{"compound": "Li₂Ni₃CoO₈", "space_group": "P1̄, triclinic", "method": "r2SCAN+U", "density [g/cm³]": 4.72, "energy above competing phases [meV/atom]": 72}
{"compound": "Ca₅H", "space_group": "R3̄m, rhombohedral", "method": "r2SCAN+rVV10", "density [g/cm³]": 1.66, "cohesive energy [eV/atom]": 2.32, "states at Fermi level [per eV per atom]": 0.80}
{"compound": "SrNi4Ge3", "space_group": "P4/mmm", "method": "DFT (r2SCAN)", "net moment [μB/atom]": 0.00}
{"compound": "orthorhombic BaCl2", "space_group": "Pnma", "method": "DFT (r2SCAN)", "remark": "without LO-TO splitting", "top optical phonon [cm-1]": 204}
{"compound": "indium(II) sulfide", "system": "2D sheet, biaxial in-plane strain ε = +1.5%", "method": "revPBE+D3(BJ)", "ionization energy [eV]": 6.28}
{"compound": "K₂Ta₂WO₉", "space_group": "Cm, monoclinic", "method": "DFT (r2SCAN)", "volume [Å³/atom]": 13.1}
{"compound": "LaH₂S₂Cl", "space_group": "P2₁/m, monoclinic", "method": "DFT (r2SCAN)", "computed band gap [eV]": 3.06}
{"compound": "PSBr", "space_group": "Ama2, orthorhombic", "method": "optB86b-vdW", "computed least direct gap [eV]": 2.10}
{"compound": "Ca₃Zn₂As₂H₄", "space_group": "I4/mmm, tetragonal", "method": "DFT (r2SCAN)", "net moment [μB/atom]": 0.00}
{"compound": "La₃Zr₂N₆", "space_group": "I4/mmm, tetragonal", "method": "DFT (r2SCAN)", "remark": "the magnetic order is undecided", "largest atomic moment [μB]": 0.23, "magnetisation [T]": 0.06, "size of the spin polarisation at Fermi level [%]": 83, "lead of parallel spins over the best other order [meV per magnetic atom]": 0.0}
{"compound": "Sr3InP3", "space_group": "Pnma", "method": "r2SCAN+rVV10", "volume [Å³/atom]": 27.4, "experiment": "volume = 27.47 Å³/atom (diffraction)"}
{"compound": "Cu₄TiTe₄", "space_group": "P4̄2m, tetragonal", "method": "DFT (r2SCAN)", "energy of formation [eV/atom]": -0.33}